Computed values

HSE06 predicts that As on Ge's site next to Si on Ge's site in rutile GeO2 [P42/mnm] has a total magnetisation (charge state +1) of 0 μ_B and a total magnetisation (charge state -1) of 0 μ_B.

r²SCAN predicts that Pt₆Y₂P [R3̄m] has a 4d-projected local density of states at the Fermi level per eV per yttrium atom of 0.28, a 5d-projected local density of states at the Fermi level per eV per platinum atom of 0.16 and a 3p-projected local density of states at the Fermi level per eV per phosphorus atom of 0.20.

r²SCAN predicts that AuIrMg₂ [P4/mmm] has a bulk modulus K of 124 GPa.

r2SCAN+rVV10 with HSE06 band edges predicts that F-43m BN(100) on Pnma CsPbBr3(010) has a band offset VBM(BN) − VBM(CsPbBr₃) of -0.62 eV.

PBEsol+DMFT gives ZrMnGe [P-62m] a largest local d moment surviving at long times in the paramagnet of 2.088 μ_B and a largest instantaneous d-shell magnetic moment of 2.758 μ_B.

r²SCAN predicts that AlNi₄Y [Cmmm] has a bulk modulus K of 152 GPa.

r²SCAN gives CoMg₂LaSr [P4/mmm] a main component Vzz of the EFG tensor at Sr of 0.29 ×10²¹ V/m², an EFG asymmetry parameter η at the Sr site of 0.00, a Sr NQCC (absolute value) of 2.14 MHz, a frequency of the uppermost Sr NQR line of 0.356 MHz, a main component Vzz of the EFG tensor at La of 5.90 ×10²¹ V/m² and an EFG asymmetry parameter η at the La site of 0.00.

r²SCAN predicts that the Ge 3d core level of ordered TiGe₀.₂₅Si₁.₇₅ [P1̄] (reference: germanium, in space group 227) has a core-level binding energy referenced to the Fermi level of 29.13 eV, a binding energy shift ΔEB of -0.23 eV, an initial-state BE shift of 0.03 eV and a final-state contribution to the CLS of -0.27 eV.

r²SCAN predicts that CaBi2B4O10 [P-1] has a C11 of 152 GPa, a C12 of 36.1 GPa, a C13 of 47.6 GPa, a C22 of 82.4 GPa, a C23 of 39.0 GPa and a C33 of 143 GPa.

MACE-MPA-0 (machine-learned potential) gives WCl₃ [R3̄c] a volume of 22.6 Å³ per atom.

Experiment gives BiScO3 (C2) a volume of 13.73 Å³/atom (diffraction). r²SCAN predicts that BiScO3 [C2/c] has a volume of 13.8 Å³ per atom.

r²SCAN predicts that Mg₂Si₅O₁₂ [Ima2] has a low-frequency dielectric constant of 4.2.

r²SCAN gives CrRh2Pt [I-4m2] a calculated band gap with SOC of 0.00 eV.

r²SCAN predicts that spinel Co3Se4 [Fd-3m] (at 600 K) has a frequency ω at which the normalized cumulative κL reaches 50% of 61 cm⁻¹ and a frequency ω at which the normalized cumulative κL reaches 90% of 148 cm⁻¹.

r²SCAN gives Gd₂OS₂ [P2₁/c] (for T = 600 K) a cubic anharmonic force as a percentage of the harmonic force at classical thermal displacements of 22, a four-phonon scattering as a percentage of all scattering of heat-carrying phonons of 8 and a tunnelling contribution as a percentage of thermal conductivity of 17.

r2SCAN+rVV10 predicts that K₂PtS₂(001) [Immm]/MgGeO₃(110) [C2/c] has an ideal work of separation (W_sep) of 0.385 J/m^2, a minimum distance across the interface d_min of 2.70 Å and an interface dipole potential of -1.74 eV.

r2SCAN+rVV10 gives SnAg₂Te₂Se [Cmc2₁] a bandgap pressure coefficient αP of 18.8 meV/GPa, a calculated band gap volume deformation potential of -0.85 eV, a calculated dE_g^dir/d ln V of -0.61 eV and a bulk modulus B of 45.2 GPa.

r²SCAN predicts that Pd₂HfLa [R3̄m] has a main component Vzz of the EFG tensor at La of -6.85 ×10²¹ V/m², an EFG asymmetry parameter η at the La site of 0.00, a La NQCC (absolute value) of 34.1 MHz, a frequency of the uppermost La NQR line of 7.31 MHz, a main component Vzz of the EFG tensor at Hf of 42.9 ×10²¹ V/m² and an EFG asymmetry parameter η at the Hf site of 0.00.

r²SCAN gives CoSc₂Mg₂ [I4/mmm] an a of 3.198 Å, a lattice parameter c of 19.83 Å, a mass density of 3.234 g/cm³, a mean NN distance of 2.884 Å and an average distance d_avg from Co to the 8 nearest atoms of 2.720 Å.

r²SCAN gives Sn₂Al₂PtIrY₃ [Amm2] a volume-normalised absorption cross-section of a small spherical particle in water over 400–700 nm of 14 μm²/μm³ and a volume-normalised absorption cross-section of a small spherical particle in water over 700–1350 nm of 5.9 μm²/μm³.

r²SCAN predicts that BaZn(CN2)2 [Pbca] (at 300 K) has a median speed of heat-carrying phonons of 2.2 km/s.

r2SCAN+SOC gives HgLi₃Ir₈Ge₄ [I4/mmm] (remark: doubtful) a density of states within about 0.4 eV of the Fermi energy of 0.246 states/eV per atom.

r²SCAN gives La8RuCu2 [C2/m] an imaginary part of the interband dielectric function at 3 eV of 11 and an imaginary part of the interband dielectric function at 5 eV of 5.2.

r²SCAN predicts that RhCaK₂O₄ [P2/m] has a volume of 13.9 Å³ per atom.